According to r²SCAN+rVV10, PdPuCl6 in C2/m has a mean atomic volume of 26.6 Å^3/atom.
At the r²SCAN level, TiSiO4 in I41md shows a mean atomic volume of 9.1 Å^3/atom.
According to MACE-MPA-0 (machine-learned potential), PdAuSn6 in R-3 has a mean atomic volume of 25.3 Å^3/atom.
According to MS-PBEl, CaRhSiN in P4/nmm has a mean atomic volume of 15.9 Å^3/atom.
According to GGA-PBEsol, FrPdH2 in Cmcm has a mean atomic volume of 22.2 Å^3/atom.
At the r²SCAN+rVV10 level, Mg5Cd3Hf3SnO16 in P1 shows a mean atomic volume of 12.4 Å^3/atom.
Measurements on RhSb3 (Im-3) find a volume of 24.59 Å³/atom (diffraction). At the r²SCAN level, RhSb3 in Im-3 shows a mean atomic volume of 25.3 Å^3/atom.
At the r²SCAN level, zincblende MgSe in F-43m (+3% biaxial strain in the (001) plane) shows a mean atomic volume of 26.7 Å^3/atom.
According to SevenNet-l3i5 (machine-learned potential), PdAg2F5 in C2/m has a mean atomic volume of 15.2 Å^3/atom.
At the GGA-PBEsol level, Cu3TeSe3Br in R3m shows a mean atomic volume of 22.8 Å^3/atom.
At the PET-OMat-S (machine-learned potential) level, Nb3Ti2Mo2 in R-3m shows a mean atomic volume of 17.1 Å^3/atom.
According to r²SCAN, Y4MgSn4 in Pnma has a mean atomic volume of 26.9 Å^3/atom.
In the lab, BiF5 (I4/m) shows a volume of 15.26 Å³/atom (diffraction). At the r²SCAN+rVV10 level, BiF5 in C2/c shows a mean atomic volume of 14.9 Å^3/atom.
According to HSE06, In4PN3 in Cm has a mean atomic volume of 17.7 Å^3/atom.
In the lab, unstrained PdTe (P63/mmc) shows a volume of 21.17 Å³/atom (diffraction). According to r²SCAN, PdTe in Fm-3m (+1% biaxial strain in the (001) plane) has a mean atomic volume of 21.9 Å^3/atom.
According to r²SCAN, La2AgSbS5 in Cmc21 has a mean atomic volume of 23.4 Å^3/atom.
According to r²SCAN+U, RbBe2MoF8 in R-3 has a mean atomic volume of 14.0 Å^3/atom.
In the lab, RhGe (Pnma) shows a volume of 15.01 Å³/atom (diffraction). According to PBE0, orthorhombic RhGe has a mean atomic volume of 14.8 Å^3/atom.
According to r²SCAN, AlIr2O6 in Pbcn has a mean atomic volume of 9.9 Å^3/atom.
At the SG4 level, BaHOI in P6_3mc shows a mean atomic volume of 25.5 Å^3/atom.
At the r²SCAN level, BaNdReN4 in P2_1/m shows a mean atomic volume of 18.4 Å^3/atom.
According to r²SCAN+rVV10, KMgInBr6 in P-31c has a mean atomic volume of 32.2 Å^3/atom.
At the HSE06 level, Al3P3N8 in P-1 (no spin) shows a mean atomic volume of 10.6 Å^3/atom.
According to r²SCAN, Ti3NbIn2 in P4/mmm has a mean atomic volume of 18.6 Å^3/atom.
At the r²SCAN+U level, CaVF5 in P2_1/c shows a mean atomic volume of 14.2 Å^3/atom.
At the GGA-PBEsol level, GdAl2 in P6/mmm shows a mean atomic volume of 20.8 Å^3/atom.
In experiments on Nb9PdAs7 (P-6), the volume is 16.84 Å³/atom (295 K, diffraction). According to r²SCAN, Nb9PdAs7 in P-6 has a mean atomic volume of 16.9 Å^3/atom.
According to PBEsol+SOC, AuPbBi in F-43m has a mean atomic volume of 27.8 Å^3/atom.
According to r²SCAN, Zr2PtAu3 in P4mm has a mean atomic volume of 18.4 Å^3/atom.
According to HSE06, TaWNb in Amm2 has a mean atomic volume of 17.1 Å^3/atom.
According to SevenNet-l3i5 (machine-learned potential), Ti2AgAl3 in P2/m has a mean atomic volume of 16.4 Å^3/atom.
At the r²SCAN+rVV10 level, C8H11Cl3CuN4O3 in P-1 shows a mean atomic volume of 10.7 Å^3/atom.